Co2TaN3 (space group C2/m, #12) was studied in DFT-PBEsol, where its θD from elastic constants equals 488.7 K.
Within r²SCAN with HSE06 band edges, Ga_Sr in SrGaTaO5 (space group C2/c, #15) (optimal growth conditions for forming the defect) is found to have a ΔEf(q = +1) with the Fermi energy at the VBM of -1.11 eV, a ΔEf(q = 0) with the Fermi energy at the VBM of 2.40 eV and a ΔEf(q = -1) with the Fermi energy at the VBM of 5.63 eV.
Within DFT-r2SCAN, Zr2Fe3Co (space group R-3m, #166) is found to have an imaginary part of the interband dielectric function at 3 eV of 20 and an imaginary part of the interband dielectric function at 5 eV of 9.5.
Within r²SCAN+rVV10, the SrY2Se4 (0 0 1) surface (space group Pnma, #62) is found to have a surface formation energy of 0.72 J/m².
Co2VTe6 (space group C2/m, #12) was studied in r²SCAN+rVV10, where its Fermi-level density of states equals 0.37 per eV per atom.
Pr4NS3Cl3 (space group P63mc) was studied in DFT-r2SCAN (remark: 4f levels left out), where its calculated Eg of the non-polar reference phase equals 0.64 eV.
Within DFT-r2SCAN, Sc4SnC2As (space group P-6m2) is found to have a ħω_p (intraband, unscreened) of 4.88 eV, a lowest of the three principal unscreened plasma energies of 0.24 eV, an energy of the lowest-lying plasmon of 14.51 eV, a solar absorptance αs (opaque) of 47 % and a width of the energy range where the principal components of Re ε differ in sign of 0.70 eV.
Within DFT-HSE06, H_i in CsTa3O6(SeO3)2 (space group P-3m1, #164) is found to have an E(+1/−1) - E_VBM of 4.03 eV and an E_CBM - E(+1/−1) of 0.12 eV.
Within DFT-HSE06, interstitial Na in amorphous Nb2O5 (mean over sites) (remark: this method failed its lab check; a learned potential made the glass; the carrier often lies away from the defect) is found to have an E(+1/0) - E_VBM of 3.91 eV and an E_CBM - E(+1/0) of 0.40 eV.
Within DFT-r2SCAN, Mg4Ir3Zn (space group I4/mmm, #139) (remark: metallic, and in good metals electrons carry most of the heat) is found to have a bulk modulus divided by modulus of rigidity of 2.01, a longitudinal sound velocity of 4.61 km/s, a transverse acoustic velocity of 2.52 km/s, an average elastic wave velocity vm of 2.81 km/s, a T_Debye of 339 K and a minimum lattice thermal conductivity κ_min of 0.88 W/m-K.
Er2Al3Si2 (space group C2/m) was studied in DFT-r2SCAN, where its bulk modulus K equals 96 GPa.
Within BEEF-vdW, Hf2Nb2Zn (space group I4/mmm) is found to have a volume of 19.1 Å³/atom.
Within r²SCAN+rVV10, Cs2PbO2 (space group P-1) is found to have an rms vibrational amplitude of Cs in the a direction at 298 K of 0.142 angstrom, a u_rms(Cs) along b at 298 K of 0.149 angstrom, an rms displacement of Cs along c at 298 K of 0.149 angstrom, an rms vibrational amplitude of Pb in the a direction at 298 K of 0.134 angstrom, a u_rms(Pb) along b at 298 K of 0.141 angstrom and an rms displacement of Pb along c at 298 K of 0.139 angstrom.
LaNb3O9 (space group C2) was studied in DFT-r2SCAN (remark: without LO-TO splitting), where its highest optical phonon frequency at Γ equals 945 cm⁻¹.
Within BEEF-vdW, the (110) surface of ZrGe (space group Pnma) (5.1 Å film) is found to have an electronic DOS in a window of about ±0.2 eV centered on the Fermi energy of 0.700 states/eV per atom.
Within DFT-r2SCAN, Ti2NiGa (space group P4/mmm, #123) is found to have a ρλ product along the least favorable axis of 37.6 ×10⁻¹⁶ Ω m² and a spin polarization of the current of 20 %.
LaCoRh2Ga4 (space group R-3m, #166) was studied in DFT-r2SCAN, where its mean net atomic charge of La from Bader analysis equals 1.47 e, its mean net atomic charge of Co from Bader analysis equals -0.08 e, its mean net atomic charge of Rh from Bader analysis equals -1.02 e and its mean net atomic charge of Ga from Bader analysis equals 0.16 e.
Within an estimate of Ce³⁺'s light (PBEsol ΔSCF and a learned potential's force constants, scaled to measurement), orthorhombic LaYO3 is found to have an estimated Ce³⁺ 5d–4f photoluminescence (PL) energy of 3.45 eV.
Within DFT-HSE06, botallackite (Cu2(OH)3Cl) is found to have a high-frequency dielectric constant of 3.22, a refractive index of 1.79, a birefringence Δn of 0.055, a below-gap reflectance of 0.081 and an electronic polarizability of 9.76 Å³ per formula unit. When Cu2(OH)3Cl (P21/m) is measured, the refractive index is 1.8 (at 589 nm, middle principal value). When Cu2(OH)3Cl (atacamite, Pnma) is measured, the size of the birefringence is 0.05 (at 589 nm).
Within r²SCAN + SOC, holes in the valence band of ordered ZnTe0.25Se0.75 (space group R3m, #160) (remark: The undoped crystal's own electrons and holes change the coefficient by 10 μV/K or more up to 10¹⁸ per cm³ at 900 K, and the second set's often at heavier doping and lower temperature too. Those values hang on the gap, and on giving electrons and holes the same relaxation time. r2SCAN usually makes a gap too narrow. HSE06 gives these bands a gap of 1.24 eV) is found to have a thermoelectric power (TEP) at 600 K with doping of 1e+18 per cubic centimetre of 477 uV/K, a thermoelectric power (TEP) at 600 K with doping of 1e+19 per cubic centimetre of 280 uV/K and a thermoelectric power (TEP) at 600 K with doping of 1e+20 per cubic centimetre of 95 uV/K.
Within DFT-r2SCAN, Cu5AgBe4 (space group P4mm, #99) (spin-orbit: if heavy) is found to have a logarithmic average phonon frequency ω_log of 24.6 meV and a r2SCAN λ⟨ω²⟩ with spin-orbit correction where applied of 374 meV².
Within DFT-r2SCAN, Ce4CNH2 (space group P2/m, #10) is found to have a ρλ product along the least favorable axis of 86.3 ×10⁻¹⁶ Ω m².
Hf4Ir2In5 (space group P2/m, #10) was studied in DFT-r2SCAN, where its formation energy from the elements equals -0.55 eV/atom.
BI3 (space group P63/m, #176) (at p = 8 GPa) was studied in DFT (LDA), where its volume equals 25.6 Å³/atom. Measurements on BI3 (P63/m) at ambient pressure find a volume of 38.96 Å³/atom (diffraction).